Ti4FeRu5 (space group P4/mmm) by DFT-r2SCAN → magnetic moment 0.0 Bohr magnetons per atom
Tl2TeI6 (space group P21/c) by r2SCAN+rVV10 → theoretical minimum direct energy gap 1.78 eV, theoretical Eg^SOC 1.47 eV; vs measured: optical gap = 1.47 eV (optical)
CaLa2Pt9 (space group R-3m) by DFT-r2SCAN → plasma frequency 3.18 eV, root-mean-square Fermi velocity 3.31 ×10⁵ m/s, ρλ 18.2 ×10⁻¹⁶ Ω m², minimum unscreened plasma frequency 2.26 eV, plasma frequency along the direction where it is highest 3.55 eV, resistivity–mean free path product along the best axis 14.9 ×10⁻¹⁶ Ω m²
IrPtSi (space group F-43m) by DFT (LDA) → lowest zone-center optical phonon frequency (negative if imaginary) 191.4 cm⁻¹
yttrium oxyorthogermanate (space group P21/c) by DFT-r2SCAN → ε_inf 3.59, lattice contribution to the permittivity ε_latt 8.31, optical index n 1.90, birefringence Δn 0.052, below-gap reflectance 0.096, electronic contribution to the polarizability 11.9 Å³ per formula unit; vs measured: Y2GeO5 (phase not stated): refractive index = 1.848
K2TcF6 (space group P42/mnm) by DFT-r2SCAN → volume 19 Å³/atom; vs measured: K2TcF6 (P-3m1): volume = 14.91 Å³/atom (213 K, diffraction)
ScIr5P (space group P4/mmm) by DFT-r2SCAN → lightness in the CIE L*a*b* color space 77, a* value 0.00, CIE 1976 b* coordinate 0.00, C* value in CIELAB color space 0.00
MoVTe4 (space group Cm), sheet, 2 layers by vdW-DF2 → D(E) averaged from about 0.2 eV below to about 0.2 eV above EF 0.539 states/eV per atom
ruthenium dioxide (space group P42/mnm), +1.5% uniaxial strain along [100], other dimensions held by GFN1-xTB (tight binding) → E_strained − E_unstrained 1.846 meV atom⁻¹, uniaxial stress σ (positive in tension) 3.394 GPa
Mg6Pd5Pt (space group Cmmm) by DFT-r2SCAN → average Mg Bader charge 1.59 e, average Pd Bader charge -1.49 e, average Pt Bader charge -2.10 e
CuO4Pb2 (space group I4/mmm) by DFT-r2SCAN → D(E) averaged from about 0.2 eV below to about 0.2 eV above EF 0.381 states/eV per atom
Ba2Hf3O8 (space group C2/m), Ba vacancy, in the growth that favours it most by r2SCAN with HSE06 band edges → defect formation energy of the +4 charge state for EF at the valence band edge 0.65 eV, defect formation energy of the +3 charge state for EF at the valence band edge 0.87 eV, defect formation energy of the +1 charge state for EF at the valence band edge 3.12 eV, defect formation energy of the 0 charge state for EF at the valence band edge 4.28 eV, defect formation energy of the -1 charge state for EF at the valence band edge 4.96 eV, defect formation energy of the -2 charge state for EF at the valence band edge 6.50 eV